Computed values

r²SCAN + SOC run on ZnMnScS4 (Imma) finished: spin part of the magnetisation = 0.34 T
r²SCAN+U run on ferric selenate (Fe2(SeO4)3) (R-3) finished: Pugh ratio (K/G) = 1.59, speed of sound (longitudinal) = 4.82 km s⁻¹, shear wave velocity = 2.82 km s⁻¹, Debye velocity = 3.12 km s⁻¹, Debye temp. = 383 K, minimum lattice thermal conductivity κ_min = 0.99 W m-1 K-1
r²SCAN run on Ga3Pd4Mg (R-3m) finished: shortest Pd–Ga distance = 2.53 angstrom, shortest Mg–Pd distance = 2.73 angstrom
PET-OMAD-S (machine-learned potential) run on Ti2Ru (P4/mmm) finished: V/N = 14.9 Å³/atom
r²SCAN run on Sc3Cu4Si4 (Immm), (100) surface, ending in Sc3Cu4Si4 over Sc3Cu4Si4 finished: vertical relaxation of surface silicon (negative towards the centre of the slab) = 0.09 angstrom, vertical relaxation of surface copper (negative towards the centre of the slab) = -0.13 angstrom, vertical relaxation of surface scandium (negative towards the centre of the slab) = -0.08 angstrom
HSE06 run on In2O3 (P63/mmc), at 2 GPa finished: V/N = 13.2 Å³/atom; vs measured: In2O3 (R-3c) at ambient pressure: volume 12.61 Å³/atom (diffraction)
PBEsol run on VPd (P4/nmm) finished: V/N = 13.8 Å³/atom
r²SCAN+rVV10 run on Fm-3m BaO(100) on P-3m1 Nd2O3(0001) finished: work of separation (WoS) = 0.670 J m⁻², minimum interfacial distance = 2.32 angstrom, interface dipole = -1.66 eV
r²SCAN run on RhRuSr2Ge2 (P-4m2) finished: absorption cross section per unit volume of a small sphere in water from 400 to 700 nm = 19 μm²/μm³, absorption cross section per unit volume of a small sphere in water from 700 to 1350 nm = 6.3 μm²/μm³
r²SCAN run on Cr2Yb2C3 (C2/m) finished: electronic density of states at the Fermi level N(E_F) = 0.51 per eV per atom
HSE06 run on FeTi3 (Immm) (remark: without LO-TO splitting) finished: highest-frequency Γ mode without LO–TO splitting = 305 1/cm
r²SCAN run on ZnMg2Ca (Cmcm) finished: 44 component of the elastic stiffness tensor in Voigt notation = 17.9 GPa, 55 component of the elastic stiffness tensor in Voigt notation = 44.9 GPa, 66 component of the elastic stiffness tensor in Voigt notation = 33.6 GPa
r²SCAN run on NiCo2Cr (P4/mmm) finished: absorptive part ε_2 of the interband dielectric function averaged from 800 to 2500 nm = 39
r²SCAN run on Co2NdAs2 (I4/mmm) finished: imaginary dielectric function ε_2 (interband only) at 3 eV = 10, imaginary dielectric function ε_2 (interband only) at 5 eV = 11
an optimally tuned hybrid run on MgLi2O2 (P-3m1) finished: theoretical band gap = 8.50 eV
r²SCAN run on Sc2RuCu (Fm-3m) finished: plasma frequency ω_p = 5.43 eV, square root of the mean-square Fermi velocity = 5.79 ×10⁵ m/s, resistivity–mean free path product (ρλ) = 9.89 ×10⁻¹⁶ Ω m²